First-principles data

Experimentally, YMnO3 (P63cm) has a volume of 12.37 Å³/atom (180 K, diffraction).
Task: estimate the r²SCAN+D4 result for h-yttrium manganate (space group P6_3cm, #185).
Answer: volume 12.3 Å³/atom

Q: What does r²SCAN+SOC give for CuGeP2 (space group I-42d, #122)?
A: The volume is 18.6 Å³/atom.

Q: What does DFT-HSE06 give for SnPbLi2S2Se2 (space group P2, #3) ((001) in-plane biaxial strain of -0.75%)?
A: The volume is 23.9 Å³/atom.

Q: What does DFT-r2SCAN give for RbZn2Se2O7H (space group P-1, #2)?
A: The volume is 15.2 Å³/atom.

Q: What does MS2 give for Y3Cu4 intermetallic (space group Immm, #71)?
A: The volume is 20.0 Å³/atom.

Task: estimate the LDA+SOC result for Zr6GaP2 (space group P-62m) (+1.5% biaxial strain in the (0001) plane).
Answer: volume 18.6 Å³/atom

Q: What does DFT-r2SCAN give for the calcium copper tin oxide CaCu2SnO4 (space group C2/m, #12)?
A: The volume is 14.2 Å³/atom.

Q: What does DFT-r2SCAN give for the zirconium iron silicide Zr2Fe3Si (space group P6_3/mmc, #194)?
A: The volume is 14.6 Å³/atom.

Task: estimate the PET-OMat-S (machine-learned potential) result for Cu4In intermetallic (space group Imma, #74).
Answer: volume 13.8 Å³/atom

Q: What does r²SCAN+rVV10 give for the cesium tantalum phosphide Cs6TaP4 (space group P6_3mc, #186)?
A: The volume is 39.8 Å³/atom.

In the lab, LaSn3 (Pm-3m) shows a volume of 27.34 Å³/atom (diffraction).
Task: estimate the DFT-r2SCAN result for lanthanum tristannide (LaSn3) (space group Cmcm, #63).
Answer: volume 29.6 Å³/atom

Q: What does r²SCAN+rVV10 give for C24H22I6S6 (space group P-1, #2)?
A: The volume is 14.9 Å³/atom.

Q: What does r²SCAN+rVV10 give for α-lead tin tetrafluoride (space group P4/nmm, #129)?
A: The volume is 15.6 Å³/atom.

In experiments on CsBrF6 (R-3), the volume is 17.48 Å³/atom (diffraction).
Q: What does DFT-r2SCAN give for CsBrF6 (space group R-3m)?
A: The volume is 18.4 Å³/atom.

Q: What does DFT-HSE06 give for Ga4AsP3 (space group P-43m)?
A: The volume is 21.0 Å³/atom.

Q: What does DFT-r2SCAN give for Ir3CoSb4Se4 (space group R3, #146)?
A: The volume is 19.7 Å³/atom.

Q: What does DFT-r2SCAN give for MnNi8Al2 intermetallic (space group C2/m, #12)?
A: The volume is 11.2 Å³/atom.

Q: What does r²SCAN+rVV10 give for TiVP (space group Pnma)?
A: The volume is 13.4 Å³/atom.

Q: What does DFT-r2SCAN give for Zr10Si3Sb3 (space group P-62m, #189)?
A: The volume is 20.9 Å³/atom.

Q: What does r²SCAN+rVV10 give for Ag2ZnAuCl6 (space group P1)?
A: The volume is 24.1 Å³/atom.

Q: What does r²SCAN+rVV10 give for C7H6Cl2N4 (space group P2_1/c, #14)?
A: The volume is 11.4 Å³/atom.

Q: What does DFT-r2SCAN give for Ca2Ni3Sn intermetallic (space group R-3m, #166)?
A: The volume is 17.6 Å³/atom.

Q: What does PET-OMat-S (machine-learned potential) give for the scandium copper sulfide Sc2Cu2S5 (space group P4_2/m, #84)?
A: The volume is 18.6 Å³/atom.

Q: What does r²SCAN+D3(BJ) give for ordered GaTe0.5Se0.5 (space group P6_3mc, #186) ((0001) in-plane biaxial strain of +1.6%)?
A: The volume is 28.1 Å³/atom.

Q: What does DFT-r2SCAN give for Y2NiGa3 intermetallic (space group Pmm2, #25)?
A: The volume is 19.5 Å³/atom.

Task: estimate the DFT-PBEsol result for YTiVIr2 (space group I-4m2).
Answer: volume 18.1 Å³/atom

Task: estimate the HISS result for Ta2Pd2AlIn intermetallic (space group P-4m2, #115).
Answer: volume 18.7 Å³/atom

Q: What does rVV10 give for C14H16P2S6 (space group P-1, #2) (pressurized to 4 GPa) (remark: doubtful: the cell isn't fully relaxed)?
A: The volume is 9.9 Å³/atom.

Task: estimate the DFT-r2SCAN result for SrNiZn2Ga intermetallic (space group P4/mmm, #123).
Answer: volume 19.9 Å³/atom

Q: What does PET-OMAD-S+D3(BJ) (machine-learned potential) give for CS2 (space group R-3c)?
A: The volume is 23.2 Å³/atom.

Task: estimate the r²SCAN+U result for NiSr2SbO6 (space group I4/m, #87).
Answer: volume 12.2 Å³/atom

Q: What does DFT-r2SCAN give for Sr8Ga2P (space group C2/m)?
A: The volume is 43.4 Å³/atom.